Laboratory data

Q: What volume of the conventional unit cell has been measured for SrSi2 (P4332, 12 atoms per cell, diffraction)?
A: 276.5 Å³.

Task: give the experimental result for TbSi2Ru2 (I4/mmm, 10 atoms per cell, diffraction).
Answer: volume of the conventional unit cell 162.2 Å³

Task: give the experimental result for RbClO3 (G0_7 type, R3m, hexagonal axes, 15 atoms per cell).
Answer: volume of the conventional unit cell 261.1 Å³

Q: What volume of the conventional unit cell has been measured for C8H4INO (P21/c, Z = 4, 273 K, diffraction)?
A: 735 Å³.

Q: What volume of the conventional unit cell has been measured for H5C3SO2F5 (P21/c, 64 atoms per cell, 290 K, diffraction)?
A: 680.9 Å³.

Task: give the experimental result for K2S2 (Na2O2 type, P-62m, 12 atoms per cell, X-ray diffraction).
Answer: volume of the conventional unit cell 364.6 Å³

Task: give the experimental result for Ho3Fe5O12 (Ia-3d, Z = 8, X-ray diffraction).
Answer: volume of the conventional unit cell 1896 Å³

Task: give the experimental result for Fe(SbO2)2 (P42/mbc, Z = 4, 300 K, X-ray powder diffraction).
Answer: volume of the conventional unit cell 436.7 Å³

Task: give the experimental result for C5H5ON5 (P212121, 64 atoms per cell, 295 K, diffraction).
Answer: volume of the conventional unit cell 631.9 Å³

Q: What volume of the conventional unit cell has been measured for Cr2N (P-31m, Z = 3, diffraction)?
A: 89.75 Å³.

Q: What volume of the conventional unit cell has been measured for BPO4 (tetragonal, I-4, Z = 2, grown by chemical transport)?
A: 125.3 Å³.

Q: What volume of the conventional unit cell has been measured for CsSm2CuSe4 (Cmcm, Z = 4, 153 K, X-ray diffraction)?
A: 892.2 Å³.

Task: give the experimental result for K3AlP2 (P-1, Z = 8, diffraction).
Answer: volume of the conventional unit cell 1424 Å³

Q: What volume of the conventional unit cell has been measured for Cs2SeO4 (Pnma, Z = 4, diffraction)?
A: 607.8 Å³.

Task: give the experimental result for YClO (R-3m, hexagonal axes, Z = 6).
Answer: volume of the conventional unit cell 345.1 Å³

Task: give the experimental result for TaC0.50 (alloy, α-Ta2C, hexagonal C6 type, P-3m1, 3 atoms per cell).
Answer: volume of the conventional unit cell 41.17 Å³

Task: give the experimental result for ZnH10C4O6 (C2/c, Z = 4, 292 K, diffraction).
Answer: volume of the conventional unit cell 828.5 Å³

Q: What volume of the conventional unit cell has been measured for InAs (F-43m, Z = 4, single crystal, 300 K)?
A: 221.4 Å³.

Task: give the experimental result for Ba2CdSe3 (Pnma, 24 atoms per cell).
Answer: volume of the conventional unit cell 738.9 Å³

Q: What volume of the conventional unit cell has been measured for AlSb (zincblende, F-43m, Z = 4, 293 K)?
A: 230.3 Å³.

Task: give the experimental result for Ta4AlC3 (α (413 MAX phase), P63/mmc, Z = 2).
Answer: volume of the conventional unit cell 202 Å³

Task: give the experimental result for CaS (NaCl type, Fm-3m, Z = 4).
Answer: volume of the conventional unit cell 183.6 Å³

Task: give the experimental result for Nb (bcc, Im-3m, 2 atoms per cell).
Answer: volume of the conventional unit cell 35.81 Å³

Q: What volume of the conventional unit cell has been measured for S2O5F2 (P-421c, Z = 4, diffraction)?
A: 523.9 Å³.